{"formula": "hexagonal lanthanum oxysulphide", "case": "biaxial ε∥ = +4.5%, (0001) plane", "xc": "HSE06@PBE", "theoretical bandgap [eV]": 4.51}
{"formula": "K₄Te₂CO₃", "sg": "No. 187", "xc": "r²SCAN", "theoretical bandgap [eV]": 1.50}
{"formula": "sulvanite-type copper tantalum selenide", "xc": "HSE06", "theoretical bandgap [eV]": 2.43, "measured": "band gap = 2.35 eV"}
{"formula": "BiMgO₄B", "sg": "No. 62", "xc": "HSE06", "theoretical bandgap [eV]": 4.74}
{"formula": "BaFe2Al9", "sg": "P6/mmm", "case": "-1.5% biaxial strain in the (0001) plane", "xc": "BLYP", "theoretical bandgap [eV]": 0.00, "measured": "unstrained BaFe2Al9 (hexagonal BaFe2Al9 type, P6/mmm): band gap = 0 eV (metallic, no gap)"}
{"formula": "Li2YRh3O8", "sg": "R-3m", "xc": "r²SCAN", "theoretical bandgap [eV]": 0.00}
{"formula": "caesium silver antimony chloride double perovskite", "sg": "No. 225", "case": "at 6 GPa", "xc": "HSE06@PBE", "theoretical bandgap [eV]": 1.90}
{"formula": "B1 indium monoantimonide", "xc": "r2SCAN+rVV10", "theoretical bandgap [eV]": 0.00, "measured": "InSb (F-43m): band gap = 0.16 eV"}
{"formula": "MgNb₂O₄ (magnesium niobium oxide)", "sg": "No. 6", "xc": "HSE06", "theoretical bandgap [eV]": 2.14}
{"formula": "Ge₃Si", "sg": "No. 115", "case": "biaxial ε∥ = -3%, (001) plane", "xc": "PBE0", "theoretical bandgap [eV]": 1.26}
{"formula": "orthorhombic strontium difluoride", "xc": "GLLB-SC", "theoretical bandgap [eV]": 12.94}
{"formula": "Al₂PAs", "sg": "No. 156", "case": "lattice fixed to that of Ga₂PAs", "xc": "B3LYP", "theoretical bandgap [eV]": 3.09}